First-principles data

r2SCAN+U ΔSCF, scaled to measurement run on Al2Mg2N4Sr [No. 83], site: Sr2 finished: estimated energy of the first Ce³⁺ 4f–5d absorption band = 2.23 eV
r2SCAN+U ΔSCF, scaled to measurement run on LiMg3N4SrY [No. 12] finished: estimated energy of the first Ce³⁺ 4f–5d absorption band = 1.61 eV
r2SCAN+U ΔSCF, scaled to measurement run on LuO2Rb [No. 166] finished: estimated energy of the first Ce³⁺ 4f–5d absorption band = 2.06 eV
PBEsol ΔSCF, scaled to measurement run on N4O3Si3Y2 [No. 4] finished: estimated energy of the first Ce³⁺ 4f–5d absorption band = 2.98 eV